tetragonal Bi2Ca2CsK [P4mm, #99] by r2SCAN shifted to the HSE06 gap + spin-orbit coupling => ordinary-ray index of refraction at a wavelength of 589 nm 3.40, refractive index n in the crystallographic c direction at λ = 589 nm 3.37
orthorhombic O5Ta2 [Pnma, #62] by DFT (PBEsol) (remark: doubtful: two programs disagree under PBEsol) => index of refraction n for 589 nm light 2.263, index of refraction n for 193 nm light 1.982, imaginary refractive index (193 nm) 1.081 [observed: O5Ta2 (phase not stated): refractive index = 2.24 (single crystal, at 514.5 nm)]
rhombohedral I2NaTl [R-3m, #166] by r2SCAN+rVV10 shifted to the HSE06 gap => ordinary-ray index of refraction at a wavelength of 589 nm 2.21, refractive index n in the crystallographic c direction at λ = 589 nm 2.30
triclinic C22H32CuF2N4O6 [P-1, #2] by r2SCAN+rVV10 shifted to the HSE06 gap => refractive index n at 31° from [010] (λ = 589 nm) 1.54, n (λ = 589 nm, E at 47° to a) 1.70, refractive index (589 nm, 37° from c) 1.73
Ba2InNbO6 [P4/mmm] by r2SCAN shifted to the HSE06 gap => ordinary-ray index of refraction at a wavelength of 589 nm 2.15, refractive index n in the crystallographic c direction at λ = 589 nm 2.21
monoclinic C2CsO6Sc [C2/c, #15] by r2SCAN shifted to the HSE06 gap => refractive index (589 nm, 32° from c) 1.63, n_b(589 nm) 1.69, n (λ = 589 nm, E at 55° to a) 1.74
monoclinic Cl7NPTa [P21/c, #14] by r2SCAN+rVV10 shifted to the HSE06 gap => refractive index (589 nm, 38° from c) 1.93, n (λ = 589 nm, E at 52° to a) 1.96, n_b(589 nm) 1.96
Rb3SmHo2Te6 [C2/m] by r2SCAN+rVV10 shifted to the HSE06 gap => n(589 nm, E ⊥ ab) 2.57, n_b(589 nm) 2.85, refractive index along the a axis at 589 nm 2.85
monoclinic Li3NpSc2Se6 [C2/m, #12] by r2SCAN shifted to the HSE06 gap => n(589 nm) nearly ⊥ ab 2.64, refractive index n at 44° from [010] (λ = 589 nm) 3.18, n (λ = 589 nm, E at 44° to a) 3.31
matlockite-type ClFSr by r2SCAN shifted to the HSE06 gap => ordinary-ray index of refraction at a wavelength of 589 nm 1.69, refractive index n in the crystallographic c direction at λ = 589 nm 1.67 [observed: refractive index = 1.651 (tetragonal, at 589 nm, in the basal plane), refractive index = 1.63 (at 589 nm, along c, grain immersion in white light)]
orthorhombic INpO5 [Pna21, #33] by r2SCAN shifted to the HSE06 gap => refractive index along the a axis at 589 nm 1.90, n_b(589 nm) 2.02, refractive index n in the crystallographic c direction at λ = 589 nm 1.88
tetragonal F5OPRb2 [I4mm, #107] by r2SCAN shifted to the HSE06 gap => ordinary-ray index of refraction at a wavelength of 589 nm 1.43, refractive index n in the crystallographic c direction at λ = 589 nm 1.44
TlHgIBr2 [P21/m] by r2SCAN+rVV10 shifted to the HSE06 gap => n_b(589 nm) 2.23, n(589 nm) nearly ⊥ ab 2.32, n (λ = 589 nm, E at 4° to a) 2.54
monoclinic C12H8Ag2N8O6 [C2/c, #15] by r2SCAN+rVV10 shifted to the HSE06 gap => refractive index (589 nm, 27° from c) 1.70, n_b(589 nm) 2.19, n (λ = 589 nm, E at 30° to a) 2.34
hexagonal BaTe [P63/mmc, #194] by r2SCAN shifted to the HSE06 gap + spin-orbit coupling => ordinary-ray index of refraction at a wavelength of 589 nm 2.51, refractive index n in the crystallographic c direction at λ = 589 nm 2.54 [observed: BaTe (Fm-3m): refractive index = 2.44 (at 589 nm), refractive index = 2.379 (at 656 nm)]
monoclinic La2ScSe6Y [P21/c, #14] by r2SCAN+rVV10 shifted to the HSE06 gap => n (λ = 589 nm, E at 52° to a) 2.90, refractive index (589 nm, 19° from c) 2.91, n_b(589 nm) 3.01